Mn2Ni9Ge [P4/mmm]; r²SCAN; bulk elastic modulus 193 GPa
YSbF8 [P21/m]; r²SCAN; bulk elastic modulus 46 GPa
La3Mg3Ru2 [C2/m]; r²SCAN; bulk elastic modulus 45 GPa
LuAu₂ [#139]; r²SCAN; bulk elastic modulus 121 GPa
In3Te2 [R-3m]; r2SCAN+rVV10; bulk elastic modulus 37 GPa
Sc₂Mn₃Si [#194]; r²SCAN; bulk elastic modulus 78 GPa
Sc4MgRhIr2 [R-3m]; r²SCAN; bulk elastic modulus 132 GPa
Rb₂Co₃S₄ [#72]; r²SCAN; bulk elastic modulus 34 GPa
ε-TaN [#189]; r²SCAN; bulk elastic modulus 327 GPa; vs measured: bulk modulus = 288 GPa (powder, synchrotron X-ray diffraction in a diamond anvil cell)
In₃GaAsBi₃ [#160]; GGA-PBEsol; bulk elastic modulus 40 GPa
ScMn₂ [#227]; r²SCAN; bulk elastic modulus 62 GPa
Ta₉O₂₁(AsO₄) [#82]; r²SCAN; bulk elastic modulus 190 GPa
ZnCo2In [P4/mmm]; GGA-PBEsol; bulk elastic modulus 168 GPa
Ca₂Ir₂Zn₃ [#12]; r²SCAN; bulk elastic modulus 70 GPa
Ce₂Ta₂O₇Cl₂ [#12]; r2SCAN+U; bulk elastic modulus 135 GPa
C15 YAl₂; PET-MAD, Reuss's bound at 300 K, on a structure that the potential relaxed and DFT didn't; bulk elastic modulus 69 GPa; vs measured: bulk modulus = 80 GPa